Computed values

| Crystal | Space group | System | experimental value | Theory | Remark | Result |
|---|---|---|---|---|---|---|
| rhombohedral SnRbF₃ | R3m, no. 160 | - | SnRbF3 (P21/c): volume 20.64 Å³/atom (296 K, diffraction) | r2SCAN+rVV10 | - | volume 20.6 Å3/atom |
| ilmenite SnCdO₃ | R-3, no. 148 | carriers: holes | - | HSE06 with spin-orbit coupling where it matters, averaged at 300 K | - | average effective mass of holes with the HSE06 hybrid functional 3.83 m_e |
| cubic OsSeS | P2₁3, no. 198 | - | - | r2SCAN | - | formation energy -0.36 eV/atom |
| orthorhombic UAuCsTe₃ | Cmcm, no. 63 | - | - | PBE | - | calculated energy band gap 0.00 eV |
| orthorhombic Hg₂CdTe₃ | Imm2, no. 44 | (010) slab, 6.9-Å-thick slab | - | PBEsol | - | average nearest-neighbor distance 2.774 Å; distance between the top and bottom atomic planes of the slab 4.963 Å; min. internuclear distance 2.759 Å |
| Mn5As2Se2 | Pccm | - | - | r2SCAN | - | volume 22.5 Å3/atom |
| hexagonal AlPtTi | P6₃/mmc, no. 194 | - | - | r2SCAN | - | theoretical density 9.75 g/cm^3; E_compound − E_competing phases 9 meV per atom; crystal binding energy relative to isolated atoms 5.64 eV/atom; density of states at the Fermi level 0.48 per eV per atom |
| tetragonal FeNi₂LiO₄ | I4/mmm, no. 139 | transition: Néel | - | r2SCAN linear response, Monte Carlo | - | AFM transition temperature T_N from linear-response Jij 325 K |
| trigonal Hf₂ScRbO₆ | P-3m1, no. 164 | - | - | G₀W₀@r2SCAN (with r2SCAN's spin-orbit coupling added) | - | calculated spin-orbit-corrected G0W0 minimum direct gap 6.15 eV; calculated ΔEg (direct minus fundamental, SOC-corrected G0W0) 0.38 eV |
| matlockite-type PbBrF | - | - | - | r2SCAN | - | theoretical density 7.52 g/cm^3; E_compound − E_competing phases -37 meV per atom; crystal binding energy relative to isolated atoms 3.54 eV/atom |
| tetragonal Ru₂CsP₂ | I4/mmm, no. 139 | - | - | r2SCAN | - | net magnetic moment μ 0.00 μB/atom |
| cubic NaSr | Pm-3m, no. 221 | - | - | r2SCAN | - | density of states within about 0.2 eV of the Fermi energy 0.756 states/eV per atom; Fermi-surface average of vF 6.681 10⁵ m/s; Drude ħω_p (rms average over x, y and z) 4.734 eV; ρ0λ averaged over transport directions 16.14 10⁻¹⁶ Ω m² |
| γ-MoC | P-6m2, no. 187 | +1.5% axial strain in the [11-20] direction | unstrained MoC (hexagonal): resistivity 50 μΩ cm | r2SCAN | - | bulk resistivity at room temperature 8.8 μΩ·cm |
| MgCuBi | F-43m | on the lattice of MgCuSn | - | PBEsol | - | density of states within about 0.2 eV of the Fermi energy 0.167 states/eV per atom; Fermi-surface average of vF 8.057 10⁵ m/s |
| rhombohedral CdCl₂ | R-3m, no. 166 | +2.4% axial strain in the [11-20] direction | - | PET-MAD-S 1.6+D3(BJ) (machine-learned potential) | - | E(ε) − E(0) 2.050 meV per atom; applied uniaxial stress (σ > 0 for tension) 1.076 GPa |
| orthorhombic Zn₃Cs₂TeS₃ | Pna2₁, no. 33 | - | - | HSEsol | - | calculated Eg^dir 3.34 eV; calculated SOC-corrected band gap 3.23 eV; theoretical density 4.62 g/cm^3; E_compound − E_competing phases 37 meV per atom |
| orthorhombic MoKSbO₆ | Ima2, no. 46 | - | - | r2SCAN | - | theoretical density 4.20 g/cm^3; E_compound − E_competing phases -7 meV per atom; crystal binding energy relative to isolated atoms 4.85 eV/atom |
| rhombohedral AsSbSeTe₂ | R3m, no. 160 | - | - | HSE06@PBE | doubtful: the step to a band edge, which was taken from another method's bands, may not hold here | calculated energy band gap 0.28 eV |
| vacancy-ordered double perovskite PtRb₂Br₆ | - | - | - | r2SCAN+rVV10 | - | calculated energy band gap 1.30 eV |
| rock salt BaSe | - | under biaxial strain of -1% in the (001) plane | unstrained BaSe (Fm-3m): volume 35.94 Å³/atom (diffraction) | PBEsol | - | volume 34.7 Å3/atom |
| B2 AlCo | Pm-3m, no. 221 | 10 GPa | - | PBEsol | - | density of states within about 0.2 eV of the Fermi energy 0.378 states/eV per atom; Fermi-surface average of vF 3.419 10⁵ m/s; Drude ħω_p (rms average over x, y and z) 4.147 eV; ρ0λ averaged over transport directions 16.69 10⁻¹⁶ Ω m² |
| Sn7P4Br4 | C2/m | - | - | r2SCAN | - | formation energy -0.29 eV/atom |
| cubic ordered SrTe₀.₂₅S₀.₇₅ | Pm-3m, no. 221 | - | - | LDA | - | static k value 13.7 |
| rhombohedral SmRbTe₂ | R-3m, no. 166 | - | - | PBEsol | - | theoretical density 5.49 g/cm^3 |
| NaGaTe2 | I-42d | - | - | PBEsol | - | volume 33.1 Å3/atom |
| zinc blende ZnS | F-43m, no. 216 | - | band gap 3.8 eV (zincblende, direct) | GW (G₀W₀@PBE) | - | calculated lowest direct bandgap 3.389 eV |
| tetragonal LiBSiO₄ | I-4, no. 82 | under biaxial strain of +1.6% in the (001) plane | - | HSE06@PBE | - | calculated energy band gap 8.35 eV |
| monoclinic OsYO₄ | P2/c, no. 13 | - | - | r2SCAN | - | calculated energy band gap 1.29 eV |
| orthorhombic SnP₂S₆ | Fdd2, no. 43 | - | - | r2SCAN+rVV10 | - | volume 25.7 Å3/atom |
| Ta6Zn17 | P-3m1 | - | - | r2SCAN | - | formation energy -0.05 eV/atom |
| rhombohedral Bi₂Mg₃ | R32, no. 155 | - | Bi2Mg3 (P-3m1): shear modulus 13.4 GPa (resonant ultrasound spectroscopy), Young's modulus 36 GPa (by resonant ultrasound spectroscopy) | PBE | - | G 15 GPa; Young's modulus 37 GPa |
| TiNiSi | F-43m | - | - | PET-OMat-S (machine-learned potential) | - | lowest ω_opt(Γ) (< 0 if imaginary) 292.7 1/cm |